DFT results

We ran optB86b-vdW on Ta2SiGe3 [P3m1] and found that its ΔEf is 0.75 eV atom⁻¹.
We ran r2SCAN with HSE06 band edges on Sr incorporated on the Ag sublattice (Sr_Ag) in chalcopyrite AGS (under the most favorable growth conditions for the defect) and found that its formation energy (charge +1, Fermi level at VBM) is 0.22 eV, its formation energy (charge 0, Fermi level at VBM) is 2.43 eV and its formation energy (charge -1, Fermi level at VBM) is 5.46 eV.
We ran r2SCAN on PtFe3 [#139] and found that its Fe-3d N(EF) per eV per Fe atom is 0.47 and its Pt-5d N(EF) per eV per Pt atom is 0.20.
We ran r2SCAN on YDS [#62] and found that its average electron effective mass is 0.49 m₀.
When Ni5Sc6Ge [#65] is calculated with r2SCAN, the bare Drude plasma energy is 4.34 eV, the minimum Drude plasma frequency over polarization directions is 4.15 eV, the ħω of the lowest plasmon is 13.79 eV, the absorptance averaged over the solar spectrum in the opaque limit is 44 %, the visible light transmittance of a 10 nm film is 42 % and the spectral width of the hyperbolic regime is 0.00 eV.
When ZnMgC [#93] is calculated with PET-OMat-S (machine-learned potential), the mean atomic volume is 12.6 Å3/atom.
When Tm2Cu2O5 [Pna21] is calculated with r2SCAN+U, the mean atomic volume is 12.5 Å3/atom. Experimentally, Tm2Cu2O5 (Pna21) has a volume of 12.75 Å³/atom (diffraction).
We ran MS1 on PbGeAs2 [I-42d] and found that its mean atomic volume is 26.3 Å3/atom.